| crystal | symmetry | theory | remark | result | experimental value |
|---|---|---|---|---|---|
| SnB₄S₇ | Pmn2₁ | G0W0 with the Wannier-Mott model (from r²SCAN) | estimated for the indirect exciton, with the direct one at 3.44 eV, and with the binding by the Wannier-Mott model | calculated optical gap E_opt from G_0W_0 plus the Bethe-Salpeter equation 3.20 eV | - |
| xenotime YPO₄ | I4₁/amd | G0W0 with the Bethe-Salpeter equation (from r²SCAN) | - | calculated optical gap E_opt from G_0W_0 plus the Bethe-Salpeter equation 8.14 eV; lowest direct exciton energy (G0W0+BSE) 8.18 eV; calculated binding energy of the exciton associated with the optical gap 1.11 eV | optical gap 8.55 eV (powder, 7 K, exciton peak in VUV luminescence excitation spectrum) |